compound & space group & case & expt. & functional & remark & result \\
\hline
H1 Se2 Ta1 & R3m, rhombohedral & - & - & HSE & - & calculated band-gap energy 2.23 eV \\
C1 N1 Nb1 Zr1 & P3m1, trigonal & - & - & GGA-PBEsol & - & B0 283 GPa \\
B1 F5 In2 & Pnnm, orthorhombic & - & - & r²SCAN & - & net magnetization 0.00 Bohr magnetons per atom \\
ThSiO4 & I41/amd & - & - & r²SCAN & - & high-frequency dielectric constant ε∞ 3.51; lowest Γ-point optical vibrational wavenumber 121 cm^-1; highest zone-centre phonon wavenumber with the longitudinal-optical (LO) correction 1038 cm^-1 \\
O5 Rb4 U1 & I4, tetragonal & temperature: 300 & - & r²SCAN & - & max. principal κL (300 K, BTE, r2SCAN) 1.81 W m-1 K-1; κ_lat along the lowest-conductivity axis (T = 300 K, BTE, r²SCAN) 1.79 W m-1 K-1; max/min LTC anisotropy at 300 K (DFT-r2SCAN + BTE) 1.01; κL (avg., isotopically pure, 300 K, r2SCAN-BTE) 1.81 W m-1 K-1; mean phonon Γ/ω (r2SCAN, 300 K) 4.6 %; proportion of the phonon thermal conductivity due to interband tunnelling at 300 K in r2SCAN 9 % \\
hcp elemental silver & P63/mmc, hexagonal & - & - & r²SCAN & doubtful & mean nearest-neighbour distance 2.890 Å \\
Ag1 Fe2 Na1 O4 & P-3m1, trigonal & - & - & r2SCAN+U & - & maximum local moment m_max 4.01 Bohr magnetons; magnetic polarization J 0.00 T; ferromagnetic stabilization energy relative to the lowest competing magnetic order -3 meV per magnetic atom \\
C2 Nb1 Si1 & P3m1, trigonal & - & - & PET-MAD-S 1.6 (machine-learned potential) & - & B0 198 GPa \\
B2 Co3 Mn3 & P21, monoclinic & - & - & r²SCAN & - & maximum local moment m_max 3.17 Bohr magnetons; magnetic polarization J 1.95 T; magnitude of the spin polarisation P at the Fermi energy 46 %; ferromagnetic stabilization energy relative to the lowest competing magnetic order 37 meV per magnetic atom \\
Au1 Cu2 Ni6 Sn3 & P-3m1, trigonal & - & - & MACE-MPA-0 (machine-learned potential) & - & modulus of rigidity (Hill average) 27.13 GPa; VRH Young's modulus 76.85 GPa; C11 240.8 GPa; C12 124.3 GPa; C13 102.3 GPa; C33 239.6 GPa \\
Ti (titanium) & Fm-3m, cubic & biaxially strained by +1.6% in the (111) plane & unstrained Ti (P63/mmc): plasma energy 2.52 eV (Drude fit by eye to infrared optical constants) & GGA-PBE & - & density of states N(E) averaged over approximately EF ± 0.2 eV 1.763 states/eV per atom; avg. Fermi velocity vF 3.278 10⁵ m/s; direction-averaged Drude plasma frequency 5.589 eV; bare in-plane plasma frequency ωp,ab 5.625 eV; c-axis unscreened plasma energy 5.516 eV; mean ρ0 × λ over crystal directions 5.716 10⁻¹⁶ Ω m² \\
NaGaH4 (sodium tetrahydrogallate) & I41/a, tetragonal & - & - & r²SCAN & - & mass density 2.29 g/cm³; decomposition energy (negative if stable) 9 meV atom⁻¹; cohesive energy 2.37 eV atom⁻¹ \\
Al1 C1 Nb1 & P4/nmm, tetragonal & - & - & GGA-PBEsol & - & lowest Γ-point phonon frequency excluding acoustic modes (imaginary reported as negative) 124.1 cm^-1 \\
Cr1 O6 Ta3 & P6322, hexagonal & - & - & GGA-PBE & - & calculated smallest direct band-gap energy Eg,dir 0.11 eV \\
Be1 Cu2 & I4/mmm, tetragonal & - & - & phonons alone in r2SCAN, at 300 K & - & electron mean free path λ at 300 K (r2SCAN) 18.5 nm \\
Zr5Si3P & P63/mcm & - & - & r²SCAN & - & net magnetization 0.00 Bohr magnetons per atom \\
O4 Sc1 W1 & C2/m, monoclinic & - & - & HSE & - & calculated smallest direct band-gap energy Eg,dir 2.08 eV \\
Co2 Rh1 Sn1 & F-43m, cubic & compare: mixture & - & LDA against the same mixture & - & energy above the competing phase assemblage in the local-density approximation 187 meV atom⁻¹ \\
O1 S1 Si1 & I212121, orthorhombic & - & - & r²SCAN & - & average volume per atom 18.5 Å3/atom \\
N2 Ti1 Zr1 & P-6m2, hexagonal & - & - & r²SCAN & doubtful & avg. Fermi velocity vF 4.190 10⁵ m/s \\
KTaO3 (KTO) & Pm-3m, cubic & - & - & r²SCAN & - & net magnetization 0.00 Bohr magnetons per atom \\
BeC2H6 & Ibam, orthorhombic & - & - & r2SCAN+D3 & - & average volume per atom 7.2 Å3/atom \\
O3 Sb1 Sr1 & P21/c, monoclinic & - & - & r²SCAN & - & calculated band-gap energy 1.47 eV \\
AlB2-type scandium diboride & P6/mmm, hexagonal & - & Debye temperature 790 K (AlB2 type, calorimetric, corrected value from low-temperature heat capacity) & LDA & - & ΘD (elastic) 1141 K \\
Al1 Ni2 Ti1 & Fm-3m, cubic & - & - & SevenNet-0 (machine-learned potential) & without LO-TO splitting & highest phonon wavenumber at q = 0 (without LO–TO splitting) 252 cm^-1 \\
Zr5Te4 & I4/m & - & - & r2SCAN+rVV10 & - & volume-normalized absorption cross-section of a small spherical particle in water, averaged over λ = 700–1350 nm 7.2 μm² per μm³; volume-normalized absorption cross-section of a small spherical particle in water, averaged over λ = 400–700 nm 19.4 μm² per μm³ \\
Cs2PdCl4 & P4/mmm & - & - & the Bethe-Salpeter equation (on r2SCAN's bands) & - & S1 exciton binding energy (BSE) 2.789 eV; energy separation from S1 to the first bright excitonic state 1957 meV; energy spacing from the lowest singlet exciton (S1) to the first nondark one 1953 meV; total oscillator strength f_tot of the first bright exciton 0.17 per nm³; oscillator strength of the first bright exciton along its strongest polarization direction 0.2 per nm³; ΔEST 550.0 meV \\
LiH (lithium hydride) & Fm-3m, cubic & - & - & r2SCAN+D4 & - & calculated smallest direct gap 3.652 eV \\
Ag1 Cu2 Sn1 & P-6m2, hexagonal & - & - & vdW-DF-cx & - & density of states N(E) averaged over approximately EF ± 0.2 eV 0.428 states/eV per atom; avg. Fermi velocity vF 8.918 10⁵ m/s \\
orthorhombic dinickel silicide & - & - & formation enthalpy -33.5 kcal/mol (298 K) & the RPA on formation and cohesion (on PBEsol's orbitals) & - & RPA energy of formation ΔEf -0.46 eV atom⁻¹ \\
Bi1 O6 Sc1 Sr2 & Fm-3m, cubic & - & - & r2SCANh & - & average volume per atom 13.9 Å3/atom \\
Ca1 Cu1 O3 & Pm-3m, cubic & - & - & r²SCAN & - & ΔEf -1.49 eV atom⁻¹ \\